Computed values

Q: What does an estimate of Ce³⁺'s light (r2SCAN+U ΔSCF and a learned potential's force constants) give for Rb3Sr2NbO6 (space group C2/m)?
A: The estimated Stokes shift of Ce³⁺ is 0.39 eV and the estimated width of each of Ce³⁺'s two emission bands at 300 K is 263 meV.

Task: estimate the an estimate of Ce³⁺'s light (PBEsol ΔSCF and a learned potential's force constants) result for gadolinium oxyhydride (space group F-43m, cubic).
Answer: estimated Stokes shift of Ce³⁺ 0.24 eV and estimated width of each of Ce³⁺'s two emission bands at 300 K 265 meV